## tetragonal Ba2AgZn4Si3 (space group P-4m2, No. 115)
DFT-r2SCAN results
bulk modulus: 64 GPa

## antiperovskite Fe4N
DFT-r2SCAN results
bulk modulus: 203 GPa
lab value: bulk modulus = 144.4 GPa (cubic, powder, 300 K, synchrotron XRD in diamond anvil cell)

## TiPtHg (space group P4/nmm)
MACE-MPA-0 (machine-learned potential) results
bulk modulus: 93 GPa

## rhombohedral CaYMg17 (space group R3m, No. 160)
DFT-r2SCAN results
bulk modulus: 38 GPa

## CsUP3O11 (space group P21/c)
DFT-r2SCAN results
bulk modulus: 41 GPa

## orthorhombic ZnV2O6 (space group Ccce, No. 68)
r2SCAN+rVV10 results
bulk modulus: 62 GPa
lab value: ZnV2O6 (monoclinic ambient phase, C2/m): bulk modulus = 129 GPa (300 K, high-pressure synchrotron powder XRD)

## orthorhombic Y4Sb3Te (space group Pmmm, No. 47)
DFT-PBEsol results
bulk modulus: 67 GPa

## NaBH4 (space group P42/nmc)
vdW-DF2 results
bulk modulus: 21 GPa
lab value: bulk modulus = 22.2 GPa (tetragonal)

## cubic Na3VTe4 (space group P-43m, No. 215)
PET-OMAD-S (machine-learned potential) results
bulk modulus: 6 GPa

## Li2U3O7(PO4)2 (space group I41/amd)
DFT-r2SCAN results
bulk modulus: 74 GPa

## trigonal Ni2AuIn2 (space group P3m1, No. 156)
DFT-r2SCAN results
bulk modulus: 124 GPa

## trigonal Li2ThN2 (space group P-3m1, No. 164)
DFT-r2SCAN results
bulk modulus: 120 GPa